Simulation summary

TlAgCoBr4 (I-4) by r2SCAN+U+rVV10 → average volume per atom 32 Å³ per atom
olivine-type Ca2SiSe4 by r²SCAN → r2SCAN Boltzmann-transport lattice thermal conductivity κl along the best-conducting direction at 300 K 3.10 W/m-K
MnSe (P63/mmc) by MACE-MPA-0 (machine-learned potential) (remark: not the ground state) → formation energy -0.4 eV per atom; vs measured: MnSe (Fm-3m): formation enthalpy = -154.9 kJ/mol
SrPdP (I41md) by r2SCAN+SOC → calculated Eg 0.0 eV
Au5As3 (Amm2) by r²SCAN → electronic DOS at the Fermi energy 0.27 per eV per atom
(102) Sr5CaSi2O10 surface (P4cc) by the study of adsorption in HSE06+D4 (starting from r2SCAN's structures) (remark: on one of two sides that nearly tie; at this coverage) → HSE06+D4 adsorption energy of hydrogen 0.15 eV
NaGaSnS4 (I-4) by PET-OMAD-S (machine-learned potential) → incompressibility 20 GPa
K2SnO3 (Pnma) by r²SCAN → constant-volume specific heat (Cv, 298 K) 0.515 J/g·K
La2Cu4AlSn3 (P-4m2) by r²SCAN → absorptive part of the interband relative permittivity at 0.5 eV 49, absorptive part of the interband relative permittivity at 0.75 eV 28, absorptive part of the interband relative permittivity at 1 eV 19, absorptive part of the interband relative permittivity at 1.25 eV 15, absorptive part of the interband relative permittivity at 1.5 eV 17, absorptive part of the interband relative permittivity at 2 eV 18
ZnSnP2 (P-4m2) by PET-OMat-S (machine-learned potential) (remark: doubtful) → directionally averaged lattice thermal conductivity κL at 300 K 42.96 W/m-K, lattice thermal conductivity perpendicular to the c axis at 300 K 45.25 W/m-K, c-axis lattice thermal conductivity at 300 K 38.37 W/m-K, mean κ_lat of the monoisotopic crystal at T = 300 K 50.48 W/m-K; vs measured: ZnSnP2 (I-42d): thermal conductivity = 4.2 W/(m K) (polycrystal, 300 K, flash thermal diffusivity)
CaTiSe3 (P63/mmc) by r2SCAN+rVV10 → formation energy -1.4 eV per atom
α-Al2O3 (R-3c), C-Zr pair (C_O–Zr_Al) by HSE06 (remark: C_O–Zr_Al(+7) has rearranged away from the named sites; C_O–Zr_Al(+7) may not be converged; the host may rearrange around C_O–Zr_Al(+7)) → total magnetic moment in charge state +7 0 μB